Computed values

Compound	Symmetry	Case	Theory	V/N [A^3/atom]	measured
Hf2Zr2RuRh3	P1, triclinic	-	MACE-MPA-0 (machine-learned potential)	18.0	-
LaRhSi2	R-3m, rhombohedral	-	DFT (r2SCAN)	19.4	-
Ca6Al7	R-3m	-	DFT (r2SCAN)	24.4	-
InGaZnO4	R3m	at 4 GPa	DFT (r2SCAN)	11.5	-
TiWN3	C2/m, monoclinic	ISPIN = 1	DFT (r2SCAN)	10.2	-
CsLa2CuSe4	Cmcm	-	DFT (r2SCAN)	30.5	volume = 29.83 Å³/atom (diffraction)
Cu3Ag	Pmmm, orthorhombic	-	DFT (r2SCAN)	13.0	-
VOF	P2/m, monoclinic	-	r2SCAN+U	10.8	-
EuZn2	Imma	-	PET-OMat-S (machine-learned potential)	22.4	-
SrCdCu4O6	Pmm2	+1.2% biaxial strain in the (001) plane	DFT (r2SCAN)	12.7	-
CsMg2I5	C2, monoclinic	-	HSE12+SOC	48.2	-
MgHgZn2TeSe3	Cm, monoclinic	(001) biaxial strain, ε = -1.5%	DFT (r2SCAN)	26.3	-
Rh6CuGa5	Cmmm, orthorhombic	-	DFT (r2SCAN)	13.3	-
TlInTeO6	P4_2nm, tetragonal	-	r2SCAN+rVV10	12.8	-
LaRu2B2	Fddd, orthorhombic	-	HISS	14.8	-
Mg2ZnO3	Cmc2_1, orthorhombic	-	DFT-LDA	11.6	-